DFT results

Task: estimate the HSE06 result for 2H-BaNiO3 (P63/mmc) (+2% biaxial strain in the (0001) plane).
Answer: out-of-plane strain ε⊥ for the (0001) orientation -0.450 %

Q: What does r2SCAN+U+rVV10 give for Ag1 Cl6 Fe2 (No. 5)?
A: The effective density of states in the valence band at 300 K is 2e+20 cm⁻³, the VB1–VB2 splitting in the spin channel of the VBM is 0.20 eV and the energy separation between the spin-up and spin-down valence-band maxima is 0.02 eV.

Task: estimate the r2SCAN+U result for RaMo(AsO4)2 (C2/m).
Answer: computed bandgap 1.77 eV

Q: What does r²SCAN give for MgTi4Ir5 (P4/mmm)?
A: The Drude plasma energy ħΩ_p is 3.86 eV, the rms band velocity at the Fermi level is 3.85 ×10⁵ m/s, the figure of merit ρ0λ is 15.2 ×10⁻¹⁶ Ω m², the minimum plasma energy ħω_p is 3.35 eV, the highest plasma frequency ωp in any direction is 4.10 eV and the resistivity–mean free path product along the best axis is 13.9 ×10⁻¹⁶ Ω m².

Task: estimate the r²SCAN result for B1 O5 Si1 Y1 (No. 144) (T = 600 K).
Answer: 50% quantile of the κL-weighted phonon frequency distribution for a 100 nm grain size 92 cm^-1 and 90% quantile of the κL-weighted phonon frequency distribution for a 100 nm grain size 615 cm^-1

Q: What does HSE06 give for Ba2 O7 U2 (No. 74)?
A: The computed bandgap is 3.50 eV.

Q: What does r2SCAN+rVV10 with HSE06 band edges give for nitrogen on the sulfur site in rock-salt strontium sulfide (at the allowed chemical potentials that minimize its formation energy)?
A: The midgap formation energy is 1.41 eV.

Q: What does HSE06+D3 give for Ag1 Al3 As2 Te2 (No. 115)?
A: The computed bandgap is 1.47 eV.

Task: estimate the r²SCAN result for Ag12TeO7 (R-3).
Answer: ΔEf -0.28 eV atom⁻¹

Q: What does r²SCAN give for In1 Li1 O8 Rh4 (No. 216)?
A: The C11 is 215 GPa, the C12 is 141 GPa and the C44 is 58.4 GPa.

Task: estimate the r2SCAN+rVV10 with HSE06 band edges result for an AlGaN₂(010) [wurtzite (10-10)]/ZnP₂(001) stack.
Answer: band offset VBM(AlGaN₂) − VBM(ZnP₂) -1.28 eV and band offset CBM(AlGaN₂) − CBM(ZnP₂) 0.98 eV

Task: estimate the r²SCAN result for KTi(CN2)2 (R-3m).
Answer: bulk modulus B 77 GPa

Q: What does LDA give for Al5 Co4 Nb1 (No. 123)?
A: The density of electronic states g(E) within roughly 0.2 eV on either side of the Fermi level is 0.532 states/eV per atom.

Task: estimate the r2SCAN+rVV10 result for Al1 Bi2 Br1 Se4 (No. 12).
Answer: mh* along b 0.53 m_0, hole effective mass along a direction 6° from [101] 0.56 m_0 and hole effective mass along a direction 13° from [101̄] 2.3 m_0

Task: estimate the r²SCAN result for Sc1 Ti2 Zr6 (No. 15).
Answer: magnetic moment 0.00 μB per atom

Task: estimate the r²SCAN result for titanium dioxide (No. 12).
Answer: average volume per atom 13.7 Å3/atom
Measurements on TiO2 (P42/mnm) find a volume of 10.38 Å³/atom (diffraction).

Q: What does r2SCAN+rVV10 with HSE06 band edges give for a Ta(110) coating on Ti-terminated PbTiO₃(100)?
A: The Schottky barrier to the conduction band is 0.14 eV.

Task: estimate the r²SCAN result for Y2PdPt (P4/mmm).
Answer: electric field gradient Vzz at Y 1.73 ×10²¹ V/m², quadrupole asymmetry parameter for yttrium 0.62 and quadrupole asymmetry parameter for palladium 0.00

Task: estimate the r²SCAN result for In1 O6 Sr2 V1 (No. 225).
Answer: shear elastic modulus 83.0 GPa, Young's modulus E 214 GPa, Poisson's ratio ν 0.29, ρ 5.75 g cm⁻³, bulk modulus −V(∂P/∂V) 167 GPa and elastic anisotropy index Aᵁ 0.07

Task: estimate the r²SCAN result for HfMo3 (Immm).
Answer: real part ε1 of the complex permittivity for 633 nm light -5.3 and absorptive part ε2 of the complex permittivity for 633 nm light 33

Q: What does r2SCAN+U give for a neutral missing barium atom in double perovskite Ba₂CoWO₆ (Ba-rich conditions)?
A: The ΔM_tot is 0.0 μB.

Task: estimate the r2SCAN+rVV10 with HSE06 band edges result for PdTe(101̄0)/AlGaN₂(100) [wurtzite (11-20)] (remark: this method failed a lab check: a barrier's change between two metals on one substrate).
Answer: Schottky barrier to the conduction band 2.12 eV and Schottky barrier to the valence band 2.27 eV

Q: What does r2SCAN+rVV10 give for C₁₆H₂₀AuN₄NaO₄S₆ (No. 2)?
A: The C11 is 17.9 GPa, the C12 is 9.3 GPa, the C13 is 9.3 GPa, the C22 is 37.9 GPa, the C23 is 9.3 GPa and the C33 is 20.1 GPa.

Q: What does r²SCAN give for CaCuP (P63/mmc) (wavelength: 827, thickness: 10)?
A: The integrated solar absorptance A_sol of an optically flat surface is 60 %, the daylight transmittance at a film thickness of 10 nm is 22 %, the bandwidth of hyperbolic dispersion is 0.00 eV and the ΔR between polarizations at 827 nm is 3 points.